Calculated properties

Calculations on Ba2TiSnSe6 (Fm-3m) with PBEsol+DMFT yield an electronic heat capacity coefficient γ of 7.02 mJ/(mol K²).
Calculations on LaRhAl4Si2 (#123) with PBEsol+DMFT yield an electronic heat capacity coefficient γ of 4.800 mJ/(mol K²).
With PBEsol+DMFT, we obtain for CoV3Ge2 (#156) an electronic heat capacity coefficient γ of 19.872 mJ/(mol K²).
Calculations on NiFe6Ge6 (#71) with PBEsol+DMFT yield an electronic heat capacity coefficient γ of 290.7 mJ/(mol K²).
Calculations on IrNi5 (C2/m) with PBEsol+DMFT yield an electronic heat capacity coefficient γ of 43.326 mJ/(mol K²).
Calculations on CoRhPtNi (#47) with PBEsol+DMFT yield an electronic heat capacity coefficient γ of 53.72 mJ/(mol K²).
Calculations on HfCoNiSi3 (#160) with PBEsol+DMFT yield an electronic heat capacity coefficient γ of 4.956 mJ/(mol K²).
Calculations on CoCuP (#216) with PBEsol+DMFT yield an electronic heat capacity coefficient γ of 8.535 mJ/(mol K²).
Calculations on RuIrNiAl3 (#156) with PBEsol+DMFT yield an electronic heat capacity coefficient γ of 8.178 mJ/(mol K²).
With PBEsol+DMFT, we obtain for Mg2HfZrRh2Ga2 (#115) (P-4m2 chemical order, 67% hetero-pairs) an electronic heat capacity coefficient γ of 11.800 mJ/(mol K²).
Calculations on Ta2Nb5 (I4/mmm) with PBEsol+DMFT yield an electronic heat capacity coefficient γ of 26.488 mJ/(mol K²).
With PBEsol+DMFT, we obtain for V2CuS4 (Imm2) (at 10 GPa) an electronic heat capacity coefficient γ of 13.643 mJ/(mol K²).
Calculations on a (110) film of CrIr4 (about 8 Å thick ({210} on the underlying cubic axes), with Au for the outermost Ir) with PBEsol+DMFT yield an electronic heat capacity coefficient γ of 31.165 mJ/(mol K²).
With PBEsol+DMFT, we obtain for Zr2VS4Se2 (#156) an electronic heat capacity coefficient γ of 20.430 mJ/(mol K²).
With PBEsol+DMFT, we obtain for MoPtAl2 (#123) ((001) plane strained biaxially by -3%) an electronic heat capacity coefficient γ of 10.176 mJ/(mol K²).
With PBEsol+DMFT, we obtain for Co5Si3 (Cmmm) (on the lattice of Co5Ge3) an electronic heat capacity coefficient γ of 25.568 mJ/(mol K²).
Calculations on Nb2VC3 (#164) with PBEsol+DMFT yield an electronic heat capacity coefficient γ of 7.254 mJ/(mol K²).
With PBEsol+DMFT, we obtain for AgCo (#123) an electronic heat capacity coefficient γ of 114.50 mJ/(mol K²).
With PBEsol+DMFT, we obtain for V3S2Se4 (#164) an electronic heat capacity coefficient γ of 39.303 mJ/(mol K²).
With PBEsol+DMFT, we obtain for V6N (#162) an electronic heat capacity coefficient γ of 31.682 mJ/(mol K²).
Calculations on CaRhP (P42/mmc) with PBEsol+DMFT yield an electronic heat capacity coefficient γ of 4.659 mJ/(mol K²).
Calculations on MoCo3 (#187) with PBEsol+DMFT yield an electronic heat capacity coefficient γ of 35.380 mJ/(mol K²).
With PBEsol+DMFT, we obtain for Ti4SnN2O (#187) an electronic heat capacity coefficient γ of 12.256 mJ/(mol K²).
Measurements on unstrained NiSi (Pnma) find a Sommerfeld coefficient of 1.73 mJ/(mol K²). Calculations on NiSi (Pmmn) (+4.5% shear strain between [010] and [100]) with PBEsol+DMFT yield an electronic heat capacity coefficient γ of 1.418 mJ/(mol K²).
With PBEsol+DMFT, we obtain for NbPdCu4 (#216) an electronic heat capacity coefficient γ of 12.210 mJ/(mol K²).
With PBEsol+DMFT, we obtain for a (110)-oriented IrRh2Pt surface (#123) (3.8 Å thick layer) an electronic heat capacity coefficient γ of 25.940 mJ/(mol K²).
With PBEsol+DMFT, we obtain for Ca2Mo2NO5 (#123) an electronic heat capacity coefficient γ of 7.76 mJ/(mol K²).
Calculations on Fe5Al4Si (P4/mmm) (-3% biaxial strain in the (110) plane) with PBEsol+DMFT yield an electronic heat capacity coefficient γ of 40.16 mJ/(mol K²).
With PBEsol+DMFT, we obtain for TiCoSi (Pnma) an electronic heat capacity coefficient γ of 7.374 mJ/(mol K²).
Calculations on Co7Ag (Fm-3m) (on the lattice of Co7Cu) with PBEsol+DMFT yield an electronic heat capacity coefficient γ of 166.40 mJ/(mol K²).
Calculations on TiAgAl3 (P3m1) with PBEsol+DMFT yield an electronic heat capacity coefficient γ of 8.755 mJ/(mol K²).
With PBEsol+DMFT, we obtain for a (111) film of Hf2Co6B (about 9 Å thick (on the ordered crystal's own axes), with Fe for the outermost Co) an electronic heat capacity coefficient γ of 128.61 mJ/(mol K²).